Simulation summary

TiVInC (P6₃mc, no. 186)
functional: r2SCAN
hull distance: 4 meV/atom
cohesion energy: 5.45 eV atom⁻¹
total DOS at the Fermi energy: 0.49 per eV per atom
unrenormalised electronic heat capacity coefficient: 4.60 mJ/(mol K²)
mass per unit volume: 6.63 g/cm3

SrAuBi (P-6m2)
functional: r2SCAN+rVV10
hull distance: 51 meV/atom
cohesion energy: 3.55 eV atom⁻¹
total DOS at the Fermi energy: 0.24 per eV per atom
unrenormalised electronic heat capacity coefficient: 1.68 mJ/(mol K²)
mass per unit volume: 9.11 g/cm3
SOC-corrected formation energy: -0.762 eV atom⁻¹

Gd3NiGa5 (P-62m)
functional: r2SCAN
hull distance: 27 meV/atom
cohesion energy: 4.11 eV atom⁻¹
total DOS at the Fermi energy: 0.25 per eV per atom
unrenormalised electronic heat capacity coefficient: 5.31 mJ/(mol K²)
mass per unit volume: 8.29 g/cm3

Pr₂Ru₃Ge₅ (Ibam, no. 72)
functional: r2SCAN
hull distance: 0.0 meV/atom
total DOS at the Fermi energy: 0.16 per eV per atom
unrenormalised electronic heat capacity coefficient: 3.8 mJ/(mol K²)
mass per unit volume: 8.58 g/cm3

ScAl₂Ge₂ (P3̄m1, no. 164)
functional: r2SCAN
hull distance: 13 meV/atom
cohesion energy: 4.17 eV atom⁻¹
total DOS at the Fermi energy: 0.36 per eV per atom
unrenormalised electronic heat capacity coefficient: 4.20 mJ/(mol K²)
mass per unit volume: 4.23 g/cm3

Ba₆TeSe₃S₂ (C2/m, no. 12)
functional: r2SCAN+rVV10
heat capacity at 50 K and constant volume: 154 J/(mol K)
heat capacity at 100 K and constant volume: 245 J/(mol K)
heat capacity at 200 K and constant volume: 283 J/(mol K)
heat capacity at 298 K and constant volume: 292 J/(mol K)
heat capacity at 600 K and constant volume: 298 J/(mol K)
heat capacity at 1000 K and constant volume: 299 J/(mol K)

Ta₃MoSi₂C₂ (P3m1, no. 156)
functional: PBEsol+DMFT
Sommerfeld coefficient γ: 6.224 mJ/(mol K²)

CaLaPt₈B₂ (P6/mmm, no. 191)
functional: r2SCAN
hull distance: 84 meV/atom
cohesion energy: 6.09 eV atom⁻¹
total DOS at the Fermi energy: 0.34 per eV per atom
unrenormalised electronic heat capacity coefficient: 9.7 mJ/(mol K²)
mass per unit volume: 14.71 g/cm3
SOC-corrected formation energy: -0.736 eV atom⁻¹

Sc₂Mg₂AuCd₃ (P4̄m2, no. 115)
functional: r2SCAN
hull distance: 0.0 meV/atom
cohesion energy: 2.67 eV atom⁻¹
total DOS at the Fermi energy: 0.34 per eV per atom
unrenormalised electronic heat capacity coefficient: 6.40 mJ/(mol K²)
mass per unit volume: 6.95 g/cm3
SOC-corrected formation energy: -0.416 eV atom⁻¹

ZrIn₂Al (I4/mmm, no. 139)
functional: r2SCAN
hull distance: 54 meV/atom
cohesion energy: 3.87 eV atom⁻¹
total DOS at the Fermi energy: 0.30 per eV per atom
unrenormalised electronic heat capacity coefficient: 2.84 mJ/(mol K²)
mass per unit volume: 7.00 g/cm3

amorphous Ta50Ti22Ge20Nb8 oxide
functional: r2SCAN+rVV10
remark: a learned potential made the glass
vibrational contribution to the entropy at 300 K: 2.36 k_B per atom
zero point energy EZP: 73.9 meV/atom

YCo₂Zn (R3m, no. 160)
functional: PBEsol+DMFT
Sommerfeld coefficient γ: 42.48 mJ/(mol K²)

Ca3Ag8 (C2/m)
functional: r2SCAN
hull distance: 52 meV/atom
cohesion energy: 2.85 eV atom⁻¹
total DOS at the Fermi energy: 0.35 per eV per atom
unrenormalised electronic heat capacity coefficient: 9.0 mJ/(mol K²)
mass per unit volume: 6.70 g/cm3

Mg₃Pd₃Zn₂ (Immm, no. 71)
functional: r2SCAN
hull distance: 22 meV/atom
cohesion energy: 3.11 eV atom⁻¹
total DOS at the Fermi energy: 0.24 per eV per atom
unrenormalised electronic heat capacity coefficient: 4.56 mJ/(mol K²)
mass per unit volume: 7.07 g/cm3

silica (SiO₂) (C2/c, no. 15)
functional: a learned potential, harmonic, on a structure that the potential relaxed and DFT didn't
MLIP ratio of the top to the bottom of the first phonon gap (1 if gapless): 1.2
MLIP zero-point energy E_ZPE: 107.0 meV/atom
vibrational entropy at 298 K by a learned potential: 38.7 J/(mol K)
measured: SiO2 (phase not stated): standard entropy 41.84 J/(mol K) (298 K)

SrSc₂Pd₉ (R3̄m, no. 166)
functional: r2SCAN
hull distance: 178 meV/atom
cohesion energy: 4.48 eV atom⁻¹
total DOS at the Fermi energy: 0.76 per eV per atom
unrenormalised electronic heat capacity coefficient: 21.5 mJ/(mol K²)
mass per unit volume: 8.83 g/cm3

PtIn₂ with Au substituted for 1 of the 7 Pt atoms and Al for 6 of the 14 In atoms
functional: r2SCAN
remark: it fails the test of stability
excess volume relative to the pure elements: 1.31 %
formation energy: -0.679 eV/atom
formation energy relative to competing phases: 0.056 eV/atom

ZrNi4Rh (F-43m)
functional: r2SCAN
hull distance: 0.0 meV/atom
cohesion energy: 5.33 eV atom⁻¹
total DOS at the Fermi energy: 0.89 per eV per atom
unrenormalised electronic heat capacity coefficient: 12.60 mJ/(mol K²)
mass per unit volume: 9.42 g/cm3

cubic Laves phase LaAl2 (Fd-3m)
functional: r2SCAN+rVV10, quasi-harmonic to first order, at constant pressure, with the electrons' part, if any
r2SCAN isobaric heat capacity at 300 K: 72.0 J/(mol K)
measured: heat capacity 73.71 J/(mol K) (298 K)

beta-gallium oxide (Ga2O3) (C2/m, no. 12)
functional: PBEsol
average linear thermal expansion coefficient at 300 K: 5.079 ×10⁻⁶ K⁻¹
overall Grueneisen parameter (T = 300 K): 0.875
heat capacity at 300 K under constant pressure: 93.55 J/(mol K)
S(298.15 K): 89.95 J/(mol K)
measured: linear thermal expansion coefficient 7 10⁻⁶/K, heat capacity 92.1 J/(mol K) (298.15 K, evaluated compilation), standard entropy 85 J/(mol K) (298.15 K, evaluated compilation)

SnFe₃Ge₂ (P6/mmm, no. 191)
functional: PBEsol+DMFT
Sommerfeld coefficient γ: 136.08 mJ/(mol K²)

Y2TiIrSi2 (P-4m2)
functional: PBEsol+DMFT
Sommerfeld coefficient γ: 22.620 mJ/(mol K²)

Rh5Zn4Si (P4/mmm)
functional: r2SCAN
hull distance: 49 meV/atom
cohesion energy: 4.35 eV atom⁻¹
total DOS at the Fermi energy: 0.31 per eV per atom
unrenormalised electronic heat capacity coefficient: 7.2 mJ/(mol K²)
mass per unit volume: 10.18 g/cm3

BiCu₃S₄ (I4̄2m, no. 121)
functional: r2SCAN
heat capacity at 50 K and constant volume: 63.2 J/(mol K)
heat capacity at 100 K and constant volume: 120.0 J/(mol K)
heat capacity at 200 K and constant volume: 170.4 J/(mol K)
heat capacity at 298 K and constant volume: 185.6 J/(mol K)
heat capacity at 600 K and constant volume: 196.0 J/(mol K)
heat capacity at 1000 K and constant volume: 198.4 J/(mol K)